First-principles data

crystal	space group	case	theory	remark	result	observed
Sr3SeTe2	P-3m1	-	PET-MAD-S 1.6 (machine-learned potential)	-	lowest optical phonon at the zone centre (negative if imaginary) 65.59 cm⁻¹; mean lattice thermal conductivity at 300 K 5.372 W/(m K); lattice thermal conductivity across the c axis at 300 K 5.250 W/(m K); lattice thermal conductivity along the c axis at 300 K 5.615 W/(m K); mean lattice thermal conductivity at 300 K with a single isotope of each element 5.508 W/(m K)	-
tetragonal FeNi3	I4/mmm, No. 139	-	DFT (r2SCAN)	-	formation energy -0.10 eV/atom	-
tetragonal Al2GeTe	I-42d, No. 122	-	r2SCAN+rVV10	-	isochoric specific heat at 298 K 0.355 J/(g K)	-
Ni3In	Pm-3m	Sc substituting for Ni, 1 in 24	r2SCAN+rVV10	-	substitution energy -0.60 eV	-
tetragonal YScOSe2	P4/nmm, No. 129	-	DFT (r2SCAN)	-	formation energy -2.62 eV/atom	-
tetragonal PbCuF4	I4/mcm, No. 140	-	r2SCAN+U	-	field gradient Vzz (Pb) 4.30 ×10²¹ V/m²; field gradient's asymmetry (Pb) 0.00; field gradient Vzz (Cu) -14.9 ×10²¹ V/m²; field gradient's asymmetry (Cu) 0.05; quadrupole coupling size (Cu) 79.4 MHz; highest NQR line (Cu) 39.7 MHz	-
orthorhombic La3CuO2S3	Pnma, No. 62	-	vdW-DF-cx	-	volume 18.7 Å³/atom	volume 19.20 Å³/atom (diffraction)
CdI2-type hafnium(IV) sulfide	-	hafnium interstitial	hybrid DFT (HSE06)	further charges may be stable	transition level above valence band (+1/0) 1.83 eV; transition level below conduction band (+1/0) 0.02 eV	-
hexagonal ErTmH2I4	P-6m2, No. 187	-	r2SCAN+rVV10	-	volume 25.7 Å³/atom	-
trigonal PdAuNiSn2	P3m1, No. 156	-	MACE-MPA-0 (machine-learned potential)	-	lowest optical phonon at the zone centre (negative if imaginary) 56.65 cm⁻¹	-
rhombohedral Ca2Mg3Al	R-3m, No. 166	-	DFT (r2SCAN)	-	width of hyperbolic range 0.00 eV; mean interband ε2 from 800 to 2500 nm 40	-
orthorhombic K2CaCdP2	Ibam, No. 72	-	r2SCAN+rVV10 shifted to the HSE06 gap	-	refractive index at long wavelengths 2.54; electronic permittivity 6.44; refractive index at 589 nm 3.00; birefringence at long wavelengths 0.162; birefringence at 589 nm 0.347; onset of direct absorption at 1 per μm 2.14 eV	-
monoclinic trivanadium pentoxide (V3O5)	P2/c, No. 13	-	hybrid DFT (HSE06)	-	largest atomic moment 1.53 μB; magnetisation 0.43 T; lead of parallel spins over the best other order -3 meV per magnetic atom	ordered moment 1.05 μB (for V, 1.5 K, neutron powder diffraction)
triclinic Cd2SiGePSbAs2	P1, No. 1	-	HSE12s	doubtful: it includes the strain energy of another functional's geometry	energy of mixing from Cd2Si2PSbAs2 and Cd2Ge2PSbAs2 in the C2 structure -0.443 meV/atom	-
Ti15In6BiAs2	Fmmm	-	hybrid DFT (HSE06)	doubtful: it includes the strain energy of another functional's geometry	formation energy -0.32 eV/atom	-
monoclinic zirconium(IV) oxide	P21/c, No. 14	strontium-on-zirconium substitution	hybrid DFT (HSE06)	-	net spin moment (charge -2) 0 μB	-
Nb2WSi6	C222	-	DFT (r2SCAN)	-	field gradient Vzz (Nb) -3.82 ×10²¹ V/m²; field gradient's asymmetry (Nb) 0.11; quadrupole coupling size (Nb) 29.5 MHz; highest NQR line (Nb) 4.92 MHz; field gradient Vzz (W) 7.26 ×10²¹ V/m²; field gradient's asymmetry (W) 0.70	-
cubic ScGa	Pm-3m, No. 221	-	DFT (r2SCAN)	-	nearest neighbours (Sc–Ga) 2.89 Å	-
monoclinic TiGeO4	P21/c, No. 14	-	DFT (r2SCAN)	-	bulk modulus 244 GPa	-
Mg3Mo2Al18	Fd-3m	-	DFT (r2SCAN)	-	shear modulus 63.9 GPa; Young's modulus 158 GPa; Poisson ratio 0.23; density 3.23 g/cm³; hydrostatic bulk modulus 98.2 GPa; universal anisotropy index 0.05	-
monoclinic ZrBr2Cl2	P2/c, No. 13	-	r2SCAN+rVV10	-	formation energy -1.87 eV/atom	-
Sc2Ta5VRu8	I4/mmm	-	DFT (r2SCAN)	-	volume 15.5 Å³/atom	-
tetragonal Sr3MnTiO7	I4mm, No. 107	-	hybrid DFT (HSE06)	-	theoretical least direct gap 2.00 eV	-
trigonal AcScTeO6	P312, No. 149	-	DFT (r2SCAN)	-	theoretical smallest direct gap 3.662 eV	-
amorphous Al89Si11 oxynitride with 42% N	-	-	r2SCAN+rVV10	a learned potential made the glass; this method failed its lab check; its conductivities tend to be low	Allen-Feldman thermal conductivity (600 K) 1.84 W/(m K)	-
hexagonal Te2Se	P63/mmc, No. 194	-	r2SCAN+rVV10	-	states at the Fermi level 0.088 per eV per atom	-
cubic WMoMn4	F-43m, No. 216	-	r2SCAN with spin–orbit coupling	-	magnetic anisotropy constant 3.51 MJ/m³; magnetic anisotropy energy 0.44 meV per magnetic atom	-
HfGe	Cmcm	-	DFT (r2SCAN)	-	states at the Fermi level 0.30 per eV per atom	-
monoclinic Sr2PtAg3	Cm, No. 8	-	DFT (r2SCAN)	-	resistivity times mean free path along worst axis 30.3 ×10⁻¹⁶ Ω m²	-
monoclinic Mg2Pt2Al3	C2/m, No. 12	-	DFT (r2SCAN)	-	absorption of a small sphere in water (400 to 700 nm) 18 μm²/μm³; absorption of a small sphere in water (700 to 1350 nm) 5.8 μm²/μm³	-
monoclinic Be5Te3Se2	C2, No. 5	temperature: 600, bands: hse06, carriers: holes, doping: 19	AMSET without the carriers' screening of phonons (r2SCAN's bands fitted to HSE06's, with spin-orbit coupling)	-	Seebeck coefficient with 10¹⁹ holes per cm³ at 600 K by AMSET 360 μV/K; peak power factor with holes at 600 K by AMSET 17.5 μW/(cm K²); peak power factor with holes at 600 K by AMSET along the best axis 19.0 μW/(cm K²); ratio of the best axis's peak power factor with holes at 600 K by AMSET to the worst axis's at that doping 1.2; peak figure of merit with holes at 600 K for an assumed lattice 0.65	-
monoclinic MgAs2	P21/m, No. 11	-	HSEsol	-	density of states within about 0.2 eV of the Fermi level 0.141 states/eV per atom	-